DFT results

LDA predicts that NbPt2 (No. 227) has a volume of 16.1 A^3/atom. As measured, NbPt2 (Immm) has a volume of 15.60 Å³/atom (diffraction). r2SCAN gives YWB4 (Pbam) a volume of 10.6 A^3/atom. r2SCAN+rVV10 gives wurtzite-derived Zn3MoN4 a volume of 12.0 A^3/atom. Experiment gives Zn3MoN4 (Pmn21) a volume of 12.33 Å³/atom (295 K, diffraction). PBEsol gives AuCu2S2 (No. 139) a volume of 16.3 A^3/atom. r2SCAN predicts that YCoHfN3 (No. 12) has a volume of 12.6 A^3/atom. PBEsol predicts that TiV5 (No. 2) has a volume of 13.5 A^3/atom. r2SCAN gives NaScCdH6 (No. 174) a volume of 9.9 A^3/atom. r2SCAN gives TaCo3 (No. 194) a volume of 11.9 A^3/atom. When TaCo3 (Pm-3m) is measured, the volume is 12.36 Å³/atom (diffraction). r2SCAN+U predicts that AcNpHfO6 (No. 163) has a volume of 16.1 A^3/atom. LDA predicts that Ba2SrO3 (No. 12) (C2 order) has a volume of 18.9 A^3/atom. PBEsol gives MgPt4ZnSb (No. 123) a volume of 16.6 A^3/atom. PBEsol gives Zn2Mg2S3Se (Pmm2) a volume of 21.6 A^3/atom.